First-principles data

compound  symmetry  functional  mean atomic volume [Å^3/atom]  measured
triclinic PtC₁₀N₂H₈Cl₂F₂  No. 2  r2SCAN+rVV10  11  volume 11.95 Å³/atom (150 K, diffraction)
triclinic BaBiVO₅  No. 2  r2SCAN  17  -
orthorhombic Sr₂AuO₃  No. 63  r2SCAN+rVV10  16  -
K2CuAuI6  I4/mmm  LDA  35  -